B5Y2 [P2_1/c, No. 14], neutral Y-site vacancy (V_Y), site 4e at 0.23 0.19 0.13, Y-rich | r²SCAN | E_f (unrelaxed) 4.74 eV
InLaS2 [R3m, No. 160] | r2SCAN+rVV10 | energy above the convex hull 167 meV/atom | cohesive energy per atom 4.85 eV per atom | density ρ 4.60 g/cc
Bi2MnRa [I4/mmm, No. 139] | r2SCAN+rVV10 | net magnetic moment μ 0.0 μB per atom
TaNb5S6 [P-31m], +2% biaxial strain in the (0001) plane | HSE | lowest zone-centre optic mode frequency (negative when imaginary) 77.17 cm⁻¹
AgBr6MnTl [P312, No. 149] | r2SCAN+U+rVV10 | ρλ along the worst axis 311 ×10⁻¹⁶ Ω m²
MgTe [P4/nmm, No. 129] | HSE06+D3 | theoretical direct band gap 2.653 eV [measured: MgTe (F-43m): band gap 3.5 eV (quoted in the Experimental column of Table 1)]
I-Cu2WS4 [I-42m], N on S's site | r2SCAN+rVV10 with HSE06 band edges | number of unpaired spins in charge state 0 1 | number of unpaired spins in charge state -1 0.00
AgBaCuF6 [C2, No. 5] | r2SCAN+U | spin splitting between the valence band edges 0.21 eV | spin splitting between the conduction band edges 3.79 eV
Al2BGaP4 [P3m1, No. 156] | r²SCAN | volume per atom 18 A^3/atom
orthorhombic PdTi martensite | HSE | cell parameter a 4.584 Å | b 2.825 Å | unit cell dimension c 4.799 Å [measured: a = 4.55 Å (powder, X-ray diffraction, on the paper's own axes)]
pyrite-type PdSb2(100) grown on orthorhombic FeSe2(010) | r2SCAN+rVV10 (remark: this method failed a lab check: work of separation) | ideal work of separation 0.97 J m⁻²
AsGeHf2 [R-3m, No. 166] | r²SCAN | real part of the dielectric function at 633 nm 11 | optical dielectric constant (imaginary part, 633 nm) 11
Nb2Ru3Si2 [R3m, No. 160], holes | HSE06 with spin–orbit coupling | peak relaxation-time-normalized power factor at 300 K 14 ×10¹⁰ W/(m K² s) | peak relaxation-time-normalized power factor at 600 K 53 ×10¹⁰ W/(m K² s) | peak relaxation-time-normalized power factor at 900 K 91 ×10¹⁰ W/(m K² s)
Mg4CdTe5 [P3m1] | r2SCAN+rVV10 | mean net atomic charge of Mg from Bader analysis 1.61 e | mean net atomic charge of Cd from Bader analysis 0.62 e | mean net atomic charge of Te from Bader analysis -1.41 e
K2Co3Se4 [Fmmm] | r²SCAN | volume per atom 23 A^3/atom
brannerite O6PuTi2 | r²SCAN | E_f -3.4 eV per atom
Ge3HfLa [P6_3/mmc, No. 194] | r²SCAN | La 5d electron count per atom (filled states) 2.0 | occupied La 5d band centre relative to EF -3.04 eV | La 4f electron count per atom (filled states) 0.2 | occupied La 4f band centre relative to EF -1.51 eV | Hf 5d electron count per atom (filled states) 3.2 | occupied Hf 5d band centre relative to EF -2.45 eV
GeSSe [P2_1/c, No. 14] | HSE06, with r2SCAN's spin-orbit correction | theoretical band gap energy Eg of the photodiode material 2.59 eV
alpha-cristobalite GeO2, N on the O site (N_O) | r2SCAN with HSE06 band edges | photoluminescence linewidth at 300 K for recombination of a valence-band hole with the defect in charge state -1 0.69 eV
Ca2Ni2Rh [Immm] | r²SCAN | EFG tensor eigenvalue Vzz for Ca -2.81 ×10²¹ V/m² | ηQ(Ca) 0.10 | abs(CQ) for Ca 2.77 MHz | highest Ca NQR frequency 0.593 MHz | EFG tensor eigenvalue Vzz for Ni -2.80 ×10²¹ V/m² | ηQ(Ni) 0.76
PbZrO3/Ba0.5Ca0.5Hf0.75Ti0.25O3 on Sr0.5Pb0.5Hf0.75Ti0.25O3(001) | a dielectric-dependent hybrid with spin–orbit coupling | valence band offset of the first layer with respect to the second layer 1.190 eV | theoretical band gap of the first layer 3.415 eV | theoretical band gap of the second layer 4.653 eV
CuHfRhZr [Amm2, No. 38] | r²SCAN | abs(CQ) for Zr 22.1 MHz | highest Zr NQR frequency 6.61 MHz | EFG tensor eigenvalue Vzz for Rh 6.28 ×10²¹ V/m² | ηQ(Rh) 0.27 | EFG tensor eigenvalue Vzz for Cu 4.50 ×10²¹ V/m² | ηQ(Cu) 0.17
Au4CuSn [Cmmm] | SCAN (remark: doubtful: it includes the strain energy of another functional's geometry) | E_f 0.0 eV per atom
K2ZrSe2S [C2/c] | r2SCAN+rVV10 | EFG tensor eigenvalue Vzz for K 1.29 ×10²¹ V/m² | ηQ(K) 0.25 | abs(CQ) for K 1.88 MHz | highest K NQR frequency 0.950 MHz | EFG tensor eigenvalue Vzz for Zr 1.93 ×10²¹ V/m² | ηQ(Zr) 0.76
Ca2CdO3 [Fddd, No. 70] | r2SCAN+rVV10 | density ρ 4.99 g/cc | E_hull (compound itself excluded from the hull) 0 meV/atom | cohesive energy per atom 5.02 eV per atom
Mn2P2Sc [I4/mmm, No. 139] | optB88-vdW | near-Fermi-level density of states (DOS, window half-width ≈ 0.2 eV) 0.795 states/eV per atom | spin polarisation near the Fermi level -28.36 % | max. atomic spin moment ms 0.651 μ_B
B6O18SnSr7 [R-3, No. 148] | r²SCAN | constant-volume specific heat capacity at 298 K 0.503 kJ/(kg K)
FrI3V [P6_3/mmc, No. 194] | r2SCAN+U+rVV10 | EFG tensor eigenvalue Vzz for Fr 6.54 ×10²¹ V/m² | ηQ(Fr) 0.00 | EFG tensor eigenvalue Vzz for V -0.187 ×10²¹ V/m² | ηQ(V) 0.03 | abs(CQ) for V 0.235 MHz | highest V NQR frequency 0.050 MHz
Hg2PbTe4Zn [I-4, No. 82] | SG4 (remark: without LO-TO splitting) | maximum zone-center phonon frequency (no LO-TO splitting) 164 cm⁻¹
F6InLa [Fm-3m, No. 225] | r²SCAN | shear elastic modulus 26.0 GPa | elastic modulus 70.0 GPa | Poisson's coefficient ν 0.35 | density ρ 3.57 g/cc | bulk modulus 75.6 GPa | elastic anisotropy index Aᵁ 11
MgNa4Se6Si2 [C2, No. 5], neutral antisite Se on the Na sublattice (Se_Na) (site 1 of 4), 26-atom cell, from the pure elements | DFT-LDA (remark: doubtful: it includes the strain energy of another functional's geometry) | defect formation energy 3.4 eV
CaMgPd5P2 [P4/mmm] | r²SCAN | ħω_p (intraband, unscreened) 3.21 eV | minimum principal-axis bare plasma energy ħω_p,min 3.12 eV | lowest-energy plasmon 13.40 eV | plasmonic FOM (−Re ε/Im ε) at 633 nm 0.48 | solar absorptance αs (opaque) 38 % | visible transmittance T_vis at a film thickness of 10 nm 24 %